Simulation summary

r2SCAN predicts that orthorhombic LiNb₂B₆H₂ [Amm2, No. 38] (spin polarization neglected) has an E_form of -0.49 eV atom⁻¹.

r2SCAN+U gives monoclinic Na₅Fe₄O₉ [C2/m, No. 12] a density of 4.10 g/cm3 and a Fermi-level density of states of 0.094 per eV per atom.

r2SCAN gives tetragonal SrAuSi₃ [I4mm, No. 107] a density of 6.31 g/cm3, a cohesive energy of the solid of 4.22 eV atom⁻¹ and a Fermi-level density of states of 0.24 per eV per atom.

PBE gives Cs2MnSnS4 [I-4] a theoretical direct band gap of 1.02 eV.

LAK predicts that tetragonal EuVSe₄ [I4₁/amd, No. 141] (remark: doubtful) has a mean density of states in a window of roughly ±0.4 eV centred on E_F of 0.681 states/eV per atom and a spin polarisation in the vicinity of the Fermi level of 85.00 %.

r2SCAN predicts that hexagonal Cs₃HfTe₃I [P6₃, No. 173] has a high-frequency dielectric constant ε_∞ of 6.03.

r2SCAN gives 3R-MoS2 [R3m] a high-frequency dielectric constant ε_∞ of 11.85. As measured, MoS2 (P63/mmc) has an electronic permittivity of 15.2 (single crystal, in the basal plane, oscillator fit to polarized infrared reflectance).

r2SCAN gives cubic Sc₂H₃ [Pm3̄m, No. 221] a site magnetic moment (max.) of 0.15 μB, a saturation magnetisation μ_0M_s of 0.08 T, a magnitude of the spin polarisation of the Fermi-level density of states of 5 % and an energy gain of the FM state over the most stable alternative spin configuration of 5 meV per magnetic atom.

HSEsol gives MgZn2P2 [F-43m] an E_form of -0.39 eV atom⁻¹.

r2SCAN gives Hg2MoO4·H2O [P1] an E_form of -1.24 eV atom⁻¹.

PET-MAD-S 1.6+D3(BJ) (machine-learned potential) gives an ultrathin sheet of rhombohedral InGaSeTe [R3m, No. 160] (layer count 1) a cleavage energy E_cl of 0.30 J/m^2.

r2SCAN+U gives monoclinic Mg₅Co₂O₇ [C2/m, No. 12] a theoretical direct band gap of 3.32 eV.

r2SCAN predicts that tetragonal CeMn₂Si₂ [I4/mmm, No. 139] has a density of 5.78 g/cm3, a decomposition energy (negative if stable) of -75 meV atom⁻¹, a cohesive energy of the solid of 4.56 eV atom⁻¹ and a Fermi-level density of states of 1.10 per eV per atom.

PBE gives tetragonal K₂OsO₂Br₄ [I4/mmm, No. 139] a net magnetic moment μ of 0.00 μ_B/atom.

r2SCAN with independent particles and HSE06's gap predicts that trigonal GeBrCl₄ [P3̄, No. 147] (gap: HSE06, wavelength: 589, thickness: 500) has an ion-clamped dielectric constant within the independent-particle approximation (IPA) of 2.63.

GFN1-xTB (tight binding) gives fluorite-type CoSi2 [Fm-3m] (+0.75% uniaxial strain along [001]) a volume of 13.7 Å3/atom. As measured, unstrained CoSi2 (Fm-3m) has a volume of 12.87 Å³/atom (diffraction).

PBEsol predicts that Ruddlesden-Popper Sr₂TiO₄ (under 2 GPa) has a cell parameter a of 3.861 Å, a c-axis lattice parameter of 12.46 Å, a density of 5.132 g/cm3, a nearest-neighbor distance averaged over all atoms of 2.090 Å, a shortest O–X distance (X in the first shell) of 1.931 Å and a largest O–ligand distance in the first coordination shell of 1.982 Å. When Sr2TiO4 (I4/mmm) at ambient pressure is measured, the density is 4.7 g/cm³. When Sr2TiO4 (tetragonal layered perovskite, I4/mmm) at ambient pressure is measured, a = 3.886, c = 12.592 Å (reference powder diffraction card, X-ray diffraction).

PBEsol predicts that antifluorite Na₂Se ((110) in-plane biaxial strain of +2%) has a bulk elastic modulus of 22 GPa.

r2SCAN gives tetragonal Na₂Gd₂Ti₃O₁₀ [I4/mmm, No. 139] a density of 5.40 g/cm3 and a cohesive energy of the solid of 6.31 eV atom⁻¹.

HSE06@PBE predicts that CdMgTe2 [R3m] has a theoretical smallest direct gap of 2.100 eV.

rVV10 predicts that a tetragonal Ti₂NbN₃(001) slab [I4/mmm, No. 139] (12.8 Å thick) has a mean density of states in a window of roughly ±0.2 eV centred on E_F of 0.488 states/eV per atom.

PBEsol gives monoclinic Ag₃InBi₂O₆ [C2/m, No. 12] a mean In–neighbor distance (6 nearest neighbors) of 2.189 Å and a mean Bi–neighbor distance (6 nearest neighbors) of 2.377 Å.

r2SCAN+rVV10 predicts that trigonal MoAs₂Te₂ [P3m1, No. 156] has a density of 6.44 g/cm3 and a cohesive energy of the solid of 3.60 eV atom⁻¹.

r2SCAN gives monoclinic RbLu₂F₇ [C2/c, No. 15] a volume of 15.8 Å3/atom.

r2SCAN predicts that Zn2InAl3O8 [Cm] has a theoretical smallest direct gap of 2.639 eV.

PBE gives orthorhombic LaPt₂Ga [Cmcm, No. 63] a volume of 20.0 Å3/atom.

r2SCAN+U gives monoclinic MgFe₂Mo₂O₈Cl₂ [C2/m, No. 12] a volume of 16.7 Å3/atom.

MACE-MPA-0+D3(BJ) (machine-learned potential) gives rhombohedral NaTlSe₂ [R3̄m, No. 166] a bulk elastic modulus of 39 GPa.

r2SCAN+rVV10 gives tetragonal TaSiAs [P4/nmm, No. 129] a volume of 16.0 Å3/atom. Experiment gives TaSiAs (P4/nmm) a volume of 16.03 Å³/atom (diffraction).

PBE predicts that rhombohedral ordered In₀.₂Sc₀.₈N [R3̄m, No. 166] (remark: doubtful: it includes the strain energy of another functional's geometry) has an E_form of -1.45 eV atom⁻¹.

r2SCAN, of the electrons alone, at long wavelengths predicts that orthorhombic Rb₂P₃ [Fmmm, No. 69] has an optical birefringence of 0.307 and a refractive index of 2.105.

PET-MAD-S 1.6 (machine-learned potential) gives AlB2-type ScB₂ a volume of 10.0 Å3/atom. When ScB2 (P6/mmm) is measured, the volume is 10.08 Å³/atom (diffraction).